Simulation summary

CaAl2Te4 [I422, No. 97]
functional: DFT-HSE06
electron band mass: 0.28 m_0

Bi4Ti3O12 [Cc, No. 9]
functional: DFT-r2SCAN
n(O 2p) per atom summed over filled states: 4.9
VBM-referenced center of mass of the occupied O 2p partial DOS: -2.58 eV

a-(SiO2)0.658(Al2O3)0.174(B2O3)0.168
functional: r2SCAN+rVV10
remark: a learned potential made the glass
constant-volume specific heat (harmonic approximation, 500 K): 1.03 J/g·K
constant-volume specific heat (harmonic approximation, 600 K): 1.10 J/g·K

YSc2Ni9 [R-3m, No. 166]
functional: DFT-r2SCAN
zz component of the Y electric-field-gradient tensor in its principal axis system: 6.35 ×10²¹ V/m²
Y quadrupolar asymmetry parameter ηQ: 0.00
zz component of the Sc electric-field-gradient tensor in its principal axis system: 0.41 ×10²¹ V/m²
Sc quadrupolar asymmetry parameter ηQ: 0.00
Sc NQCC (absolute value): 2.19 MHz
highest pure quadrupole resonance frequency of scandium: 0.470 MHz

SiAsS3 [C2/m, No. 12]
functional: vdW-DF-cx
harmonic mean of the directional hole effective masses: 1.306 m_0

W3Co2Cu3 [P-62m, No. 189], with the lattice vectors of Ti3Co2Cu3
functional: MS1
remark: doubtful: the average over energy may be far from the value at the Fermi level itself, and can even change the other way
density of states within about 0.2 eV of the Fermi energy: 0.782 states/eV per atom

La-for-Si substitution at the abrupt interface of SiO2 with (110)-oriented Si, 1.59 x 10^14 cm^-2
functional: DFT-r2SCAN
remark: energies inside the insulator are largely the cost of charging the slab; an idealized interface; this method failed its lab check
energy on the substitutional site in the interior of Si relative to the main interface site: 2.99 eV
relative energy when substituting for Si in the 5th Si atomic layer (main interface site = 0): 2.95 eV
energy difference ΔE (substitutional site in the 3rd Si atomic plane minus main interfacial site): 2.52 eV
E(Si site, 1st atomic layer of Si) − E(main interface site): 0.66 eV
relative energy of the impurity substituting for Si at the interface, referenced to the main interface site: 0.00 eV
energy for Si-site substitution in the SiO2 interior with respect to the main interfacial site: 2.81 eV

Sc6Ni12Cu6Ga14Ge [R3]
functional: DFT-r2SCAN
bulk modulus K: 137 GPa

Cs2PbHfSe4 [P2/m, No. 10]
functional: DFT-r2SCAN
electron band mass: 0.55 m_0

YIrAl [Pnma, No. 62]
functional: DFT-r2SCAN
remark: without LO-TO splitting
highest-frequency Γ mode without LO–TO splitting: 301 cm^-1

cubic LaAlO3 [Pm-3m, No. 221]
functional: TASK
calculated energy gap: 4.84 eV
measured: LaAlO3 (perovskite, R-3c): band gap 5.6 eV

chalcopyrite CdGeAs2 [I-42d, No. 122], Cu_Ge defect, site fraction 1/8
functional: DFT-PBEsol
ΔE_sub: 1.36 eV

Cs2NaCuF6 [Fm-3m, No. 225]
functional: DFT-r2SCAN
calculated energy gap: 2.10 eV

orthorhombic PrBO3, Si_B defect, at the defect's most favorable μ limit
functional: r2SCAN with HSE06 band edges
defect formation energy of the +1 charge state for EF at the valence band edge: -1.04 eV
defect formation energy of the 0 charge state for EF at the valence band edge: 2.65 eV
defect formation energy of the -1 charge state for EF at the valence band edge: 6.47 eV

Y-124 (Ba2YCu4O8)
functional: rev-vdW-DF2
mean atomic volume: 13.5 Å³ per atom
measured: volume 13.47 Å³/atom (diffraction)

cubic InN
functional: DFT-HSE06
calculated energy gap: 0.56 eV
measured: band gap 0.61 eV (zincblende, direct)

Mg4ZnIn5 [P-1, No. 2]
functional: DFT-r2SCAN
ħω_p: 7.52 eV
r.m.s. Fermi speed: 11.7 ×10⁵ m/s
λ × ρ0: 10.7 ×10⁻¹⁶ Ω m²
plasma frequency along the direction where it is lowest: 7.08 eV
ωp,max: 7.79 eV
ρλ product along the best axis: 10.2 ×10⁻¹⁶ Ω m²

Ag3AsS4 [Pmn21, No. 31], +2% (100) biaxial strain
functional: TASK
harmonic mean of the directional hole effective masses: 0.949 m_0

Cu3CrTe2S2 [Cmm2, No. 35]
functional: DFT-r2SCAN
E_form: -0.32 eV/atom

wolframite-type MgMoO4 [P2/c, No. 13], O_i defect
functional: r2SCAN with HSE06 band edges
photoluminescence linewidth at room temperature for recombination of a conduction-band electron with the defect in charge state +1: 0.75 eV

RbNaSr2Br6 [R3]
functional: r2SCAN+rVV10
Bader partial charge averaged over Rb sites: 0.85 e
Bader partial charge averaged over Na sites: 0.89 e
Bader partial charge averaged over Sr sites: 1.60 e
Bader partial charge averaged over Br sites: -0.82 e

BiInNi2O6 [R3], Mg substituting for Bi, 1 in 4
functional: DFT (LDA)
density of states within about 0.4 eV of the Fermi energy: 0.417 states/eV per atom
spin polarization near the Fermi level: -8.19 %
net spin magnetic moment per cell: 6.66 μ_B
maximum spin magnetic moment on a single atom: 1.110 μ_B

ZrPtPdZn [Imm2, No. 44]
functional: DFT-PBEsol
minimum optical phonon frequency ω_min at the Γ point (imaginary modes negative): 88.99 cm^-1

a-(La2O3)0.361(HfO2)0.313(ZrO2)0.231(SiO2)0.095
functional: r2SCAN with HSE06's shift
remark: a learned potential made the glass
calculated E_Tauc: 5.346 eV
refractive index at a wavelength of 633 nm: 2.047